{"compound": "Fe3Co", "space_group": "I4/mmm", "method": "r²SCAN", "net moment [μB per atom]": 2.44, "measured": "Fe0.75Co0.25 (alloy, Im-3m): saturation moment per atom 2.45 μB (magnetization)"}
{"compound": "Lu2GeO5", "space_group": "C2/c", "method": "HSE06", "net moment [μB per atom]": 0.00}
{"compound": "AgCo7", "space_group": "P4/mmm", "method": "rVV10+SOC", "net moment [μB per atom]": 1.42}
{"compound": "KNaPuCl6", "space_group": "Cm", "method": "HSE06", "net moment [μB per atom]": 0.44}